Computed values

1. glassy Ti–Si–Ge–La–O (23.6 at.% Ti, 5.1 at.% Si, 3 at.% Ge, 2 at.% La and 66.3 at.% O): r²SCAN+rVV10 (remark: a learned potential made the glass; this method failed its lab check; its conductivities tend to be low) Allen-Feldman thermal conductivity at 100 K 0.460 W/mK, Allen-Feldman thermal conductivity at 150 K 0.660 W/mK, Allen-Feldman thermal conductivity at 200 K 0.805 W/mK, Allen-Feldman thermal conductivity at 250 K 0.910 W/mK, Allen-Feldman thermal conductivity at 400 K 1.09 W/mK, Allen-Feldman thermal conductivity at 500 K 1.14 W/mK
2. monoclinic GeBr2 [P21/c]: r²SCAN+rVV10 E_f -0.56 eV/atom
3. K2TlAgCl5 [P4/mmm]: r²SCAN+rVV10 average volume per atom 29.2 A^3/atom
4. orthorhombic RuY3 [Pnma]: DFT-r2SCAN average interband contribution to Im(ε) in the 800–2500 nm range 36
5. trigonal Ru2KCs3O8 [P-3m1]: DFT-r2SCAN largest spin magnetic moment in an atom-centered sphere 0.78 μ_B
6. Heusler GaHfNi2: rev-vdW-DF2 average volume per atom 13.8 A^3/atom [experiment: volume 13.81 Å³/atom (diffraction)]
7. monoclinic Zn6Mn2Ge [C2/m]: DFT-r2SCAN largest spin magnetic moment in an atom-centered sphere 3.62 μ_B
8. tetragonal CoCaGe [P4/nmm], under 6 GPa pressure: rMS-RPBEl average volume per atom 17.6 A^3/atom
9. monoclinic C8H7KO2S [P21/c]: r²SCAN+rVV10 band-gap shift per unit pressure -26.2 meV/GPa, computed band-gap deformation potential dE_g/d ln V 0.38 eV, computed logarithmic volume derivative of the minimum direct bandgap 0.33 eV, bulk modulus (K) 14.7 GPa
10. orthorhombic AlTiZrHfN [Amm2], 1/1 SL: PBEsol+DMFT computed band-gap energy 0.00 eV
11. Fm-3m Rh2P(110) on Pnnm InS(100): r²SCAN+rVV10 (remark: this method failed a lab check: work of separation) work of separation 1.48 J/m^2
12. BaBr2·2H2O [C2/c]: DFT-HSE06 computed minimum direct band gap 5.72 eV, computed fundamental gap including spin–orbit effects 5.55 eV, computed lowest direct bandgap including spin-orbit interaction 5.55 eV
13. monoclinic SnCoS [P21/c]: DFT-r2SCAN F_vib(50 K) 42 meV/atom, F_vib(100 K) 40 meV/atom, F_vib(200 K) 26 meV/atom, F_vib(298 K) 3 meV/atom, F_vib(600 K) -109 meV/atom, F_vib(1000 K) -316 meV/atom
14. Ag2ICl4 [C2/m]: r²SCAN+rVV10 electric field gradient V_zz at I 157 ×10²¹ V/m², asymmetry parameter η of the I EFG tensor 0.23, absolute value of the nuclear quadrupole coupling constant of iodine 2608 MHz, max. NQR freq. (I) 774 MHz
15. hexagonal V3TiC2N2 [P-6m2]: PET-OMat-S (machine-learned potential) C44 156.1 GPa, Poisson's ratio from the Hill-averaged bulk and shear moduli 0.258, polycrystalline P-wave velocity 9.574 km/s, transverse elastic wave velocity in the polycrystal 5.466 km/s, Debye temperature (elastic) 861.2 K
16. tetragonal SnAuCu [I4/mmm], In(Au) center, site fraction 1/10: DFT-PBEsol average DOS within approximately ±0.4 eV of the Fermi level 0.310 states/eV per atom
17. rhombohedral BiSrBa3O6 [R-3]: DFT-r2SCAN band-gap shift per unit pressure -3.5 meV/GPa, computed band-gap deformation potential dE_g/d ln V 0.27 eV, computed logarithmic volume derivative of the minimum direct bandgap -0.09 eV, bulk modulus (K) 77.6 GPa
18. triclinic AlAuTe2 [P-1]: r²SCAN+rVV10 hole effective mass at 18° from [01−1] 0.54 m₀, hole effective mass at 26° from [10−1] 0.69 m₀, hole effective mass at 18° from [111] 1.7 m₀
19. Ca2Ni4InAs3 [P-4m2]: DFT-r2SCAN interband ε_2 at 3 eV 7.0, interband ε_2 at 5 eV 7.2
20. trigonal PdTeSe [P3m1]: r²SCAN+rVV10 density 7.88 g/cc, formation energy with respect to competing phases -4 meV/atom, E_coh 3.56 eV/atom, electronic DOS g(E_F) 0.43 per eV per atom
21. rhombohedral BiTlTe2 [R-3m], Tm(Bi) center, growth conditions most conducive to defect formation: r²SCAN+rVV10 with HSE06 band edges E_form at the VBM (q = 0) 0.01 eV
22. tetragonal Ga2AgSc [P4/mmm]: DFT-PBEsol bulk modulus 94 GPa
23. monoclinic NiZnRbCl6 [C2]: r²SCAN+U+rVV10 shifted to the HSE06 gap computed onset energy in excess of the band gap E_g 0.00 eV, direct-transition absorption onset at α = 10 × 10⁴ cm⁻¹ 1.70 eV, ideal PCE at 0.5 μm absorber thickness (direct transitions only) 31.9 %
24. rhombohedral ZnHg2Mg2S5 [R3m]: PET-MAD-S 1.6 (machine-learned potential) E_f -0.94 eV/atom